DFT results

zinc-blende GaAs, (111) biaxial strain, ε = -1.5% / DFT (PBEsol) / volume 22 Å³ per atom [measured: unstrained GaAs (F-43m): volume = 22.59 Å³/atom (diffraction)]
Sc$_2$Cu (No. 139) / DFT (PBE) / formation energy -0.2 eV per atom
Ni$_2$GaSn$_2$ (No. 164) / r2SCAN meta-GGA / formation energy -0.1 eV per atom
wurtzite ZnO (P63mc), +1.5% uniaxial strain along [0001] / WC / lowest optical phonon at the zone centre (negative if imaginary) 106.2 cm⁻¹
La$_3$MgAlS$_7$ (No. 173) / a hybrid's calculation of manganese's light (HSE06 ΔSCF on r2SCAN+U's structure, scaled to measurement) / energy of Mn²⁺'s emission 1.51 eV
Y$_2$O$_2$Te (No. 139) / r2SCAN meta-GGA / mean electron effective mass 1.71 electron masses
Cd$_2$ZnS$_3$ (No. 156) / PET-OMAD-S (machine-learned potential) / elastic constant C44 17.75 GPa / Poisson's ratio (Hill average) 0.353 / longitudinal speed of sound in a polycrystal 4.414 km/s / transverse speed of sound in a polycrystal 2.101 km/s / elastic Debye temperature 248.0 K
Mn3Fe2IrPt4 (P4/mmm) / DFT (PBE) / volume 14 Å³ per atom